Computed values

r²SCAN gives ZnTe (space group F-43m) ((111) plane strained biaxially by +2.25%) a mean lattice thermal conductivity at 300 K of 12.53 W/(m K), a lattice thermal conductivity across the c axis at 300 K of 12.04 W/(m K), a lattice thermal conductivity along the c axis at 300 K of 13.51 W/(m K) and a mean lattice thermal conductivity at 300 K with a single isotope of each element of 13.10 W/(m K). Measurements on unstrained ZnTe (F-43m) find a thermal conductivity of 18 W/(m K) (300 K) and a thermal conductivity of 0.18 W/(cm K) (300 K, lattice part).
PET-OMat-S+D3(BJ) (machine-learned potential) predicts that zincite (ZnO) has a mean lattice thermal conductivity at 300 K of 48.95 W/(m K), a lattice thermal conductivity across the c axis at 300 K of 45.42 W/(m K), a lattice thermal conductivity along the c axis at 300 K of 56.00 W/(m K) and a mean lattice thermal conductivity at 300 K with a single isotope of each element of 54.66 W/(m K). Measurements on it find a thermal conductivity of 0.54 W/(cm K) (wurtzite, approximate value), a thermal conductivity of 60 W/(m K) (wurtzite, in the basal plane) and a thermal conductivity of 54 W/(m K) (single crystal, along c, 300 K).
r²SCAN gives ordered Al0.75In0.25N (space group P-43m) a mean lattice thermal conductivity at 300 K of 100.5 W/(m K) and a mean lattice thermal conductivity at 300 K with a single isotope of each element of 101.1 W/(m K).
r²SCAN gives ordered GaAs0.75P0.25 (space group P-43m) a mean lattice thermal conductivity at 300 K of 37.21 W/(m K) and a mean lattice thermal conductivity at 300 K with a single isotope of each element of 37.96 W/(m K).
PET-MAD-S 1.6 (machine-learned potential) predicts that sphalerite ZnSe (-3% [111] uniaxial strain) has a mean lattice thermal conductivity at 300 K of 22.89 W/(m K), a lattice thermal conductivity across the c axis at 300 K of 22.45 W/(m K), a lattice thermal conductivity along the c axis at 300 K of 23.76 W/(m K) and a mean lattice thermal conductivity at 300 K with a single isotope of each element of 24.31 W/(m K). In the lab, unstrained ZnSe (F-43m) shows a thermal conductivity of 18 W/(m K) (polycrystal, CVD) and a thermal conductivity of 0.19 W/(cm K) (300 K, lattice part).
PET-OMAD-S (machine-learned potential) predicts that ordered Zn0.5Hg0.5Te (space group P-4m2) has a mean lattice thermal conductivity at 300 K of 1.569 W/(m K), a lattice thermal conductivity across the c axis at 300 K of 1.758 W/(m K), a lattice thermal conductivity along the c axis at 300 K of 1.190 W/(m K) and a mean lattice thermal conductivity at 300 K with a single isotope of each element of 1.580 W/(m K).
r²SCAN gives Li2HfN2 (space group P-3m1) a mean lattice thermal conductivity at 300 K of 14.90 W/(m K), a lattice thermal conductivity across the c axis at 300 K of 18.50 W/(m K), a lattice thermal conductivity along the c axis at 300 K of 7.682 W/(m K) and a mean lattice thermal conductivity at 300 K with a single isotope of each element of 15.10 W/(m K).
r²SCAN gives CdZnS2 (space group P-4m2) a mean lattice thermal conductivity at 300 K of 14.05 W/(m K), a lattice thermal conductivity across the c axis at 300 K of 14.43 W/(m K), a lattice thermal conductivity along the c axis at 300 K of 13.30 W/(m K) and a mean lattice thermal conductivity at 300 K with a single isotope of each element of 15.03 W/(m K).
GGA-PBEsol predicts that BeO (space group F-43m) has a mean lattice thermal conductivity at 300 K of 429.4 W/(m K) and a mean lattice thermal conductivity at 300 K with a single isotope of each element of 440.8 W/(m K). Measurements on BeO (P63mc) find a thermal conductivity of 270 W/(m K) (substrate ceramic).
PET-OMAD-S (machine-learned potential) gives Mg2ZnN2 (space group I4/mmm) (+1% [100] uniaxial strain) a mean lattice thermal conductivity at 300 K of 12.43 W/(m K), a lattice thermal conductivity across the c axis at 300 K of 11.86 W/(m K), a lattice thermal conductivity along the c axis at 300 K of 13.56 W/(m K) and a mean lattice thermal conductivity at 300 K with a single isotope of each element of 13.14 W/(m K).